Calculated properties

BaNiN (Pnma) / r2SCAN meta-GGA / enthalpy of formation -0.59 eV per atom
BaTcO₄ (I4₁/a) / r2SCAN meta-GGA / enthalpy of formation -2.25 eV per atom
Mg₂Pb₅Se₇ (P1̄), Au at the Mg position (Au(Mg)), 1 out of 4 / PET-OMAD-S (machine-learned potential) / ΔE_sub 2.90 eV
Nb3WS8 (R3m) / rVV10 / frequency of the lowest Γ-point optical mode (negative values denote imaginary frequencies) 79.08 cm⁻¹
Y₂NiRu (Fm3̄m) / r2SCAN meta-GGA / magnetization 0.056 T / spin polarization ratio at the Fermi level -5 %
In2GaP2Sb (Cm) / r2SCAN meta-GGA / frequency of the lowest Γ-point optical mode (negative values denote imaginary frequencies) 51.66 cm⁻¹ / mean κ_lat (T = 300 K) 16.30 W/m·K / average lattice thermal conductivity of the isotopically pure crystal at 300 K 16.50 W/m·K
1212-type TlSr₂CaCu₂O₇ / r2SCAN meta-GGA / magnitude of C_Q(Cu) 49.6 MHz / highest Cu NQR frequency 24.8 MHz
IrVSe₄ (Cm) / r²SCAN+rVV10 / bulk modulus K 45 GPa
CSi2 (I-4m2) / GGA-PBEsol / Debye temperature Θ_D from the average sound velocity 702.8 K
Cu₃Nb₂O₈ (P1̄) / r²SCAN and HSE06 / static relative permittivity 10.9; vs expt.: static permittivity 15.1 (polycrystal, 95% dense, Hakki-Coleman microwave resonator)
Ca₂LaInN (P4/mmm) / r²SCAN+rVV10 / Ca 3d PDOS at E_F (states/eV/Ca atom) 0.30 / La 5d PDOS at E_F (states/eV/La atom) 0.88 / La 4f PDOS at E_F (states/eV/La atom) 0.049 / In 5s PDOS at E_F (states/eV/In atom) 0.022 / In 5p PDOS at E_F (states/eV/In atom) 1.60 / N 2p PDOS at E_F (states/eV/N atom) 0.047
ErCd3 (Cmcm), (010) surface, ending in 2 Cd over Er / r2SCAN meta-GGA / surface energy σ 0.97 J m⁻²
LaSb2 (Cmce) / r²SCAN+rVV10 / per-atom electron population of the occupied Sb(5p) states 3.4 / normalized first moment of the occupied Sb 5p projected density of states about E_F -2.17 eV
spinel CdRh₂O₄, lattice parameters set to ZnRh₂O₄ values / HSE06+BSE / n(589 nm) with excitonic effects 2.684
non-crystalline silicon boron oxynitride (Si₀.₇₅B₀.₂₅O₀.₇₃₂N₀.₇₆₂) / r²SCAN+rVV10 (remark: a learned potential made the glass) / ε_∞ 3.04 / total static dielectric constant 5.82
Ca₂AuZn₃ (R3̄m) / HSE06 hybrid DFT (remark: without LO-TO splitting) / top zone-centre optical mode 201 cm⁻¹
SrCaAuSb (P4/nmm), temperature: 300, bands: hse06, carriers: holes, doping: 19 / perturbation theory (r²SCAN) / high-frequency dielectric constant ε_∞ used in the AMSET calculation 22.4
La2Zr2O7 (Fd-3m) / r2SCAN meta-GGA / bulk modulus K 170 GPa; vs expt.: bulk modulus 171 GPa (pyrochlore, 298 K, value for fully dense material, ultrasonic pulse-echo)
Ni₂IrPdAl₄ (R3̄m) / r2SCAN meta-GGA / per-atom electron population of the occupied Ni(3d) states 9.0 / normalized first moment of the occupied Ni 3d projected density of states about E_F -2.21 eV / per-atom electron population of the occupied Ir(5d) states 8.3 / normalized first moment of the occupied Ir 5d projected density of states about E_F -3.75 eV / per-atom electron population of the occupied Pd(4d) states 9.4 / normalized first moment of the occupied Pd 4d projected density of states about E_F -4.48 eV
KEu(SeO₄)₂ (P1̄) / r2SCAN meta-GGA / enthalpy of formation -1.55 eV per atom
amorphous ZrO2, interstitial H, mean over sites / HSE06 hybrid DFT (remark: this method failed its lab check; a learned potential made the glass; the carrier often lies away from the defect) / trap level E_t − E_v (+1/0) 4.52 eV / trap depth E_c − E_t (+1/0) 0.69 eV / trap level E_t − E_v (0/−1) 3.23 eV / trap depth E_c − E_t (0/−1) 1.98 eV
CuAuGa2O4 (P-6m2) / r2SCAN meta-GGA / maximum thickness-shear electromechanical coupling coefficient k² 0.0 % / max. e31,f (clamped film) 0.07 C/m² / maximum energy harvesting figure of merit 0.04 GPa
Zr₂Rh₃Si₄ (Cmce) / r2SCAN meta-GGA / average volume per atom 15.0 A^3/atom
Sr₂Fe₂O₅ (Fmmm) / HSE06 hybrid DFT / calculated bandgap 3.12 eV; vs expt.: Sr2Fe2O5 (Ima2): band gap 2.0 eV (film, optical transmission edge)
BaAgVS₄ (P2₁/m), hole carriers / r²SCAN + SOC (remark: The undoped crystal's own electrons and holes change the coefficient by 10 μV/K or more up to 10¹⁸ per cm³ at 900 K, and the second set's often at heavier doping and lower temperature too. Those values hang on the gap, and on giving electrons and holes the same relaxation time. r2SCAN usually makes a gap too narrow) / maximum PF/τ at 300 K 11 ×10¹⁰ W/(m K² s)
Cu₂GaSe₂S (Cc) / r2SCAN meta-GGA / bulk modulus K 76 GPa
ScHfPd₃ (C2/m) / r2SCAN meta-GGA / CIE L* 70 / colour parameter a* 5 / color parameter b* 1 / colour coordinate C* (CIELAB) 5
MnCo (Pmma), at 4 GPa / HSE12 / frequency of the lowest Γ-point optical mode (negative values denote imaginary frequencies) 165.0 cm⁻¹
NH₄AgBr₃ (P4̄m2) / r2SCAN meta-GGA / reflectivity for light of wavelength 450 nm 0.0 % / reflectivity for light of wavelength 550 nm 15 % / reflectivity for light of wavelength 633 nm 28 % / reflectivity for light of wavelength 650 nm 29 %
Sr3AlAs3 (Cmce), La on Sr's site, site 16g at 0.18 0.19 0.87, in the growth that favours it most / r²SCAN+rVV10 with HSE06 band edges (remark: further charges may be stable) / defect formation energy at mid-gap 0.24 eV
BaAg₂SiSe₂S₂ (C2) / r²SCAN+rVV10 and r²SCAN / elastic tensor component C46 -4.9 GPa
Ti₄C₃P (R3̄m) / r2SCAN meta-GGA / interband ε_2 at 0.5 eV 9.7 / interband ε_2 at 0.75 eV 23 / interband ε_2 at 1 eV 30 / interband ε_2 at 1.25 eV 29 / interband ε_2 at 1.5 eV 25 / interband ε_2 at 2 eV 17